DFT results

crystal & space group & case & method & volume [Å³/atom] & lab value \\
\hline
tetragonal CaIn2GaAl & I-4m2, No. 119 & - & r2SCAN+SOC & 24 & - \\
fcc Al & - & - & DFT-LDA & 16 & volume 16.41 Å³/atom (diffraction) \\
MgPtAs & F-43m & - & AM05 & 18 & - \\
trigonal TaSnS3Se & P3m1, No. 156 & - & DFT-LDA & 20 & - \\
monoclinic Ta4SiC & P2/m, No. 10 & - & MS-PBEl & 16 & - \\
tetragonal Pb4SnS3Se2 & I4/mmm, No. 139 & +2% axial strain in the [110] direction & GGA-PBEsol & 27 & - \\
tetragonal CuGa3P2Se2 & P-4m2, No. 115 & - & r2SCAN meta-GGA & 21 & - \\
LiMnF4 & P21/c & - & r2SCAN+U & 11 & - \\